First-principles data

We ran r2SCAN on ScBiBa2O5 (I4mm, tetragonal) and found that its computed least direct gap is 3.40 eV.
We ran r2SCAN on alpha-ThSi2-type LaSi2 (I41/amd, tetragonal) and found that its volume is 21.9 Å³ per atom.
When TiSe (P63/mmc) is calculated with PBEsol, the volume is 16.5 Å³ per atom. As measured, it has a volume of 17.06 Å³/atom (diffraction).
When LiOH (P4/nmm, tetragonal) is calculated with HSE06, the computed least direct gap is 5.82 eV, the density is 1.41 g/cm³ and the energy above competing phases is -80 meV/atom. As measured, it has a density of 1.45 g/cm³ (tetragonal).
We ran HSE06 on W2Lu3Li3O12 (Ia-3d, cubic) and found that its magnetic moment is 0.00 μB per atom.
When LiOH·H2O (Pmc21) is calculated with r²SCAN+rVV10, the density is 1.57 g/cm³ and the cohesive energy is 3.76 eV/atom. Experimentally, LiOH(H2O) (monoclinic, C2/m) has a density of 1510 kg/m³ (298 K).
When NiNa4OF4 (R-3m, rhombohedral) is calculated with r²SCAN+U, the magnetisation is 0.00 T and the lead of parallel spins over the best other order is -19 meV per magnetic atom.
We ran r²SCAN+rVV10 on RaS·8H2O (P2) and found that its magnetic moment is 0.00 μB per atom.
When GaCaNaN2 (Ima2, orthorhombic) is calculated with r²SCAN+rVV10, the magnetic moment is 0.00 μB per atom.
When V2PO4N (Fdd2, orthorhombic) is calculated with r²SCAN+rVV10, the energy above competing phases is 119 meV/atom.
When TiSiO4 (I-4m2) (+2.4% uniaxial strain along [110]) is calculated with PET-OMat-S (machine-learned potential), the mean lattice thermal conductivity at 300 K is 14.27 W/(m K), the lattice thermal conductivity across the c axis at 300 K is 13.24 W/(m K), the lattice thermal conductivity along the c axis at 300 K is 16.34 W/(m K) and the mean lattice thermal conductivity at 300 K with a single isotope of each element is 14.34 W/(m K).
We ran r²SCAN, averaged at 300 K on Bi2SrSb2O9 (I4/mmm, tetragonal) and found that its mean hole mass is 1.96 mₑ.
We ran r2SCAN on V2Ni3S6 (R-3, rhombohedral) and found that its density is 4.61 g/cm³ and its cohesive energy is 4.53 eV/atom.
When Ni2Cs6O7 (C2/m, monoclinic) is calculated with r2SCAN, the formation energy is -1.22 eV per atom.
When K2C2 (I41/acd, tetragonal) is calculated with DD-r²SCANH, the computed band gap is 6.64 eV.
We ran r²SCAN+U on GaCoLu2O6 (P31m, trigonal) (remark: the magnetic order is undecided) and found that its largest atomic moment is 1.89 μB, its magnetisation is 0.20 T, its size of the spin polarisation at Fermi level is 100 % and its lead of parallel spins over the best other order is 0.0 meV per magnetic atom.